DFT results

## BiMg<sub>2</sub>SbO<sub>6</sub> (R3)
r2SCAN meta-GGA results
electronic dielectric constant: 4.44
ionic dielectric constant ε<sub>ion</sub>: 12.6
refractive index n: 2.11
linear birefringence: 0.002
sub-gap reflectivity R: 0.127
α<sub>e</sub>: 15.4 Å³ per formula unit

## orthorhombic AgGaS<sub>2</sub>
HSE06 hybrid DFT results
electronic dielectric constant: 5.67
refractive index n: 2.38
linear birefringence: 0.048
sub-gap reflectivity R: 0.167
α<sub>e</sub>: 12.6 Å³ per formula unit
experiment: AgGaS2 (I-42d): electronic permittivity = 5.7 (optical reflectivity), size of the birefringence = 0.053 (single crystal, negative (ne < no)); AgGaS2 (chalcopyrite, I-42d): refractive index = 2.32

## NbO2F (Ima2)
HSE06 hybrid DFT results
electronic dielectric constant: 3.90
refractive index n: 1.98
linear birefringence: 0.306
sub-gap reflectivity R: 0.107
α<sub>e</sub>: 7.03 Å³ per formula unit

## Ca<sub>2</sub>P<sub>2</sub>S<sub>6</sub> (P2<sub>1</sub>/c)
HSE06 hybrid DFT results
electronic dielectric constant: 4.75
refractive index n: 2.18
linear birefringence: 0.027
sub-gap reflectivity R: 0.138
α<sub>e</sub>: 29.4 Å³ per formula unit